Simulation summary

r2SCAN shifted to the HSE06 gap predicts that LiCuP2O6 (space group C2/c) has a long-wavelength index of refraction of 1.63, a high-frequency relative permittivity of 2.66, a n(589 nm) of 1.65, a static electronic birefringence of 0.026, a birefringence Δn at 589 nm of 0.028 and an Abbe's number of 57.
r2SCAN+rVV10 gives a randomly mixed alloy of Sn0.257Sr0.743Te (space group Fm-3m) a mean nearest-neighbour Sn–Te distance of 3.25 Å and a mean nearest-neighbour Sr–Te distance of 3.32 Å.
r²SCAN predicts that In3Sn (space group Fm-3m) has a bare Drude plasma energy of 9.75 eV, a lowest plasmon frequency of 11.55 eV, a Q_LSP (−ε′/ε″) at 633 nm of 2.1, a solar absorptivity of the opaque material of 12 %, a daylight transmittance of a 10 nm film of 12 % and an average interband ε₂ between 800 and 2500 nm of 44.
r2SCAN+rVV10 predicts that La6NbO12 (space group R-3) has an atomic volume of 15.9 A^3/atom.
r²SCAN predicts that Pt5Au (space group C2/m) has an average QTAIM atomic volume of Pt of 15.6 Å3 and an average QTAIM atomic volume of Au of 15.6 Å3.
r2SCAN+SOC gives CaAl2Te4 (space group P4/nbm) an undoped electrical conductivity over relaxation time at 900 K of 0.00039 ×10¹⁸ per Ω m s.
r²SCAN gives Ca2Ag3F8 (space group C2/m) an atomic volume of 13.8 A^3/atom.
r2SCAN+rVV10 and r2SCAN gives In2Ta3Cl9 (space group C2/m) an electron Fröhlich parameter αe of 3.94, an electron polaron binding energy Ep of 68 meV, an electron polaron effective mass of 4.1 m_0, a Fröhlich polaron coupling constant for holes of 3.56, a polaronic binding energy of a hole of 61 meV and a hole effective mass including the polaron correction of 2.8 m_0.
r2SCAN+rVV10 gives LiC(101) (Immm) grown on AgInTe2(110) (I-42d) an ideal work of separation of 0.34 J/m^2, a shortest film–substrate distance of 2.19 Å and an interfacial dipole of -1.84 eV.
r2SCAN+U predicts that Li2NiW2O8 (space group P-1) (T/K = 600) has an a-axis lattice thermal conductivity of 3.0 W/mK, a b-axis lattice thermal conductivity of 2.8 W/mK and a lattice thermal conductivity along the c axis of 2.8 W/mK.
r²SCAN gives Ti3Nb3Sn2 (space group R32) a partial DOS of Ti 3d states at EF per eV and Ti atom of 1.46, a partial DOS of Nb 4d states at EF per eV and Nb atom of 1.42, a partial DOS of Sn 5s states at EF per eV and Sn atom of 0.023 and a partial DOS of Sn 5p states at EF per eV and Sn atom of 0.27.
rVV10 predicts that GaAl3N3As (space group P3m1) (in the GaAl3N3Sb lattice) has a frequency of the lowest Γ-point optical mode (negative values denote imaginary frequencies) of 45.52 cm^-1.
a learned potential gives a-Si0.43Al0.23Sc0.23Y0.11O1.123N0.395 a density of 3.291 g/cc, an atomic number density ρ0 of 80.594 atoms/nm³ and an average cation CN of 4.747.
PET-OMat-S (machine-learned potential) gives ScV2B6 (space group P63/mmc) an atomic volume of 8.5 A^3/atom.
r2SCAN+rVV10 with HSE06 band edges gives the Li2ZrF6(10-10) (P-31m)/HfO2(110) (Pca21) heterojunction a hole barrier from Li2ZrF6 into HfO2 of -3.94 eV and an electron barrier from HfO2 into Li2ZrF6 of -1.00 eV.
PBEsol predicts that Cr2GaC(11-20) (space group R-3m) (film 8.5 angstroms in thickness) has a nearest-neighbor distance averaged over all atoms of 2.087 Å, a slab thickness between the outermost nuclei of 7.085 Å and a shortest interatomic distance d_min of 1.898 Å.
r2SCAN+rVV10 predicts that Y4ScTe5 (space group I4/mmm) (remark: metallic, and in good metals electrons carry most of the heat) has a K/G of 2.34, a P-wave velocity VP of 4.14 km s⁻¹, a shear sound velocity of 2.16 km s⁻¹, a mean acoustic wave velocity of 2.42 km s⁻¹, a θD of 237 K and a minimal lattice thermal conductivity (k_min) of 0.51 W/mK.
PBEsol gives TiPdIn(10-10) (space group P-62m) (film 4.4 angstroms in thickness) a net spin moment of 0.15 μB/atom.
MACE-MPA-0+D3(BJ) (machine-learned potential) gives ZrS3 (space group P21/m) (+2.25% strain along the [100] axis, no transverse cell relaxation) a frequency of the lowest Γ-point optical mode (negative values denote imaginary frequencies) of 53.97 cm^-1.
r2SCAN+rVV10 with HSE06 band edges gives FeNi3(111) (Pm-3m)/ZnTiO3(0001) (R-3) (remark: this method failed a lab check: a barrier's change between two metals on one substrate) an n-type Schottky barrier height of 1.68 eV and a p-type Schottky barrier height of 3.08 eV.
r2SCAN+rVV10 gives SrCeCuSe2S (space group Cmcm) a me* (DOS) of 0.76 m_0, a NC (300 K) of 1.7e+19 cm⁻³, an energy distance to the next-lowest conduction band with the same spin orientation of 0.32 eV, a DOS effective mass m*_DOS (holes) of 30 m_0, an effective density of states at the valence band edge at room temperature of 4.1e+21 cm⁻³ and an E(VB) − E(VB−1) in the spin channel of the valence-band maximum of 0.00 eV.
optB88-vdW gives SiGeO4 (space group I-4) (remark: doubtful: it includes the strain energy of another functional's geometry) an enthalpy of formation of -2.11 eV per atom.
HSE06 predicts that pyrochlore Y2Ge2O7 has an enthalpy of formation of -2.71 eV per atom.
PBEsol+DMFT predicts that NbSn3S8 (space group P-3m1) has a highest long-lived on-site d-electron moment in the paramagnetic (PM) phase of 0.379 μB, a largest unscreened (instantaneous) d-shell local moment of 1.663 μB and a m*/m_band of 1.213.
r²SCAN predicts that rhombohedral NaAsF6(01-12) (terminated by F over 2 F) has a calculated electronic band gap of the surface of 6.53 eV.
r²SCAN gives FeIr4CuGa2 (space group P4/mmm) an intensity reflection coefficient at 450 nm of 52 %, an intensity reflection coefficient at 550 nm of 53 %, an intensity reflection coefficient at 633 nm of 51 % and an intensity reflection coefficient at 650 nm of 51 %.
r²SCAN predicts that SrIn2O4 (space group Pnma) has a frequency of the lowest Γ-point optical mode (negative values denote imaginary frequencies) of 71.23 cm^-1.
r2SCAN and r2SCAN+rVV10 predicts that K2SrCdSb2 (space group Pmc21) has a max. EO coefficient rij of 3.05 pm/V, a largest EO figure of merit n³r of 60.0 pm/V and a maximum n³r/ε with ε along the applied field of 4.23 pm/V.
N12 predicts that RuAl2 (space group I4/mmm) (+2.25% uniaxial strain along [001], other dimensions held) has a calculated band gap of 0.00 eV. In the lab, unstrained RuAl2 (Fddd) shows a band gap of 0.3 eV (polycrystal, 95% dense, Arrhenius fit of resistivity above 500 K).
GFN1-xTB (tight binding) gives NaAg4Br5 (space group I4/mmm) (+1.6% biaxial strain in the (001) plane, other dimensions held) a frequency of the lowest Γ-point optical mode (negative values denote imaginary frequencies) of 15.48 cm^-1.
HSE06 gives Al2B (space group P-3m1) a frequency of the lowest Γ-point optical mode (negative values denote imaginary frequencies) of 98.75 cm^-1.
r²SCAN gives a Ru2Si/Si(111) stack, with segregated Ge an interfacial energy per unit area (γ_int) of 0.32 J/m^2.